Simulation summary

| compound | symmetry | system | method | remark | result | experimental value |
|---|---|---|---|---|---|---|
| BiGe2InSe5 | Cm, monoclinic | - | HSE06 | - | calculated E_g (direct) 1.213 eV; hole conductivity effective mass (directional harmonic mean) 0.277 m_e | - |
| Al2Ga3N4P | Imm2 | - | PBEsol | - | arithmetic mean of the Voigt and Reuss shear moduli 86.59 GPa; Hill Young's modulus E_H 219.4 GPa; max. Γ phonon freq. (computed cell) 703.9 cm⁻¹; ΔE_mix vs. Imm2 Al5N4P and Imm2 Ga5N4P 10.14 meV atom⁻¹; polycrystalline Poisson's ratio ν (Hill average) 0.267; empirically estimated Vickers hardness 13.07 GPa | - |
| Cu11GeS15Zn3 | P31m, trigonal | - | r2SCAN, from the optical spectrum | - | free-carrier plasma frequency ω_p 2.40 eV | - |
| AlRuO4 | P21/c | - | PBEsol+U | - | static dielectric constant ε_0 24.9 | - |
| Zn2SeS | P-4m2 | - | r2SCAN | - | static dielectric constant ε_0 9.0 | - |
| D019 Ni3Zr | - | - | r2SCAN | - | density 8.65 g cm⁻³; signed distance to the hull of all other phases (positive above) -32 meV atom⁻¹; cohesive energy 5.35 eV/atom; Fermi-level density of states 0.33 per eV per atom | density 8.3 g/cm³ |
| MnThTe3 | Cmcm | - | r2SCAN+rVV10 | - | F_vib including zero-point energy at 50 K 18 meV atom⁻¹; F_vib including zero-point energy at 100 K 11 meV atom⁻¹; F_vib including zero-point energy at 200 K -19 meV atom⁻¹; F_vib including zero-point energy at 298 K -60 meV atom⁻¹; F_vib including zero-point energy at 600 K -230 meV atom⁻¹; F_vib including zero-point energy at 1000 K -516 meV atom⁻¹ | - |
| K2O2PtRb | Pnnm, orthorhombic | - | r2SCAN | - | calculated minimum direct energy gap 0.32 eV; bandgap calculated with spin–orbit coupling (SOC) 0.30 eV | - |
| La4PS2Te | P2/m, monoclinic | - | r2SCAN+rVV10 | - | formation energy from the elements -2.15 eV/atom | - |
| Na4NpO5 | I4/m, tetragonal | - | r2SCAN+rVV10 | - | magnetization M 0.00 μ_B/atom | - |
| Ga3Y4Zn | Imm2, orthorhombic | - | r2SCAN | - | stiffness matrix element C44 49.9 GPa; stiffness matrix element C55 41.0 GPa; stiffness matrix element C66 71.2 GPa | - |
| BiBr6CaNa | P-31c, trigonal | - | r2SCAN+rVV10 | - | ΔE(VB1–VB2) 0.00 eV | - |
| CrRhNi2 | F222 | +2.4% biaxial strain in the (001) plane | PBEsol | doubtful: it relaxed to a cell whose proportions differ from the given one's by over 8% | reflectivity at 589 nm 74.06 %; real refractive index (589 nm) 3.454; extinction coefficient at 589 nm 5.780; real refractive index (193 nm) 0.858; extinction coefficient at 193 nm 1.977 | - |
| Bi3O7Sb | P-1, triclinic | p-type conduction | r2SCAN+SOC | - | Seebeck coefficient (1e+18 cm⁻³ doping, 300 K) 689 μV/K; Seebeck coefficient (1e+19 cm⁻³ doping, 300 K) 491 μV/K; Seebeck coefficient (1e+20 cm⁻³ doping, 300 K) 294 μV/K; Seebeck coefficient (1e+21 cm⁻³ doping, 300 K) 106 μV/K | - |
| HfIrSi | Pnma, orthorhombic | - | revTPSS | - | formation energy from the elements -1.16 eV/atom | - |
| B2CdGeO6 | R-3, rhombohedral | - | PBEsol | - | c33 174.4 GPa; c44 48.68 GPa; polycrystalline Poisson's ratio ν (Hill average) 0.305; longitudinal sound velocity v_l (polycrystalline) 7.019 km/s; transverse acoustic velocity v_T in polycrystalline form 3.719 km/s; elastic Debye temperature θ_D 579.6 K | - |
| cubic YPt3(110)/orthorhombic La2TiO5(100) interface | - | - | r2SCAN+rVV10 | - | shortest interatomic distance across the interface 2.36 angstrom; interface dipole 0.20 eV | - |
| TlYO3 | Ibca | - | HSE06 | - | calculated minimum direct energy gap 2.11 eV; density 7.66 g cm⁻³; signed distance to the hull of all other phases (positive above) 30 meV atom⁻¹ | - |
| F4Mn | Cmce, orthorhombic | - | r2SCAN+U+rVV10 shifted to the HSE06 gap | - | photon energy at which the direct absorption coefficient reaches 1 μm⁻¹ 3.18 eV; calculated onset–gap separation (E_onset − E_gap) 0.22 eV; photon energy at which the direct absorption coefficient reaches 10 μm⁻¹ 4.11 eV; direct optical absorption coefficient α at λ = 589 nm 0.00 per μm; theoretical maximum power conversion efficiency of a 0.5 μm thick solar cell from direct absorption 2.7 % | - |
| Au5In2 (110) | C2/c, monoclinic | t_film = 9.6 Å | mBEEF | doubtful: the cells may differ in a second way, such as a distortion that only some of them made, so their differences needn't come from the stated change | vacuum work function 4.80 eV | - |
| MgCr3(SO4)6 | R3 | - | r2SCAN+U | - | distance to the convex hull 16 meV atom⁻¹; density 2.95 g cm⁻³ | - |
| Hf | R-3m, rhombohedral | - | r2SCAN | - | bandgap calculated with spin–orbit coupling (SOC) 0.00 eV | Hf (P63/mmc): band gap 0 eV (a metal, no gap) |
| InAlAsSb | P-4m2 | - | PBEsol | - | min. optical phonon freq. at Γ (imag. as negative) 36.58 cm⁻¹; average κ_L at room temperature 9.735 W/m-K; lattice contribution to the thermal conductivity normal to the c axis at room temperature 11.31 W/m-K; lattice thermal conductivity κ_L along c at room temperature 6.578 W/m-K; orientation-averaged phonon thermal conductivity at room temperature for isotopically pure material 9.789 W/m-K | - |
| Sr3AlAs3 | Cmce | La on Sr's site, site 16g at 0.18 0.19 0.87, in the growth that favours it most | r2SCAN+rVV10 with HSE06 band edges | further charges may be stable | formation energy (charge +1, Fermi level at VBM) -0.55 eV; formation energy (charge -1, Fermi level at VBM) 2.85 eV | - |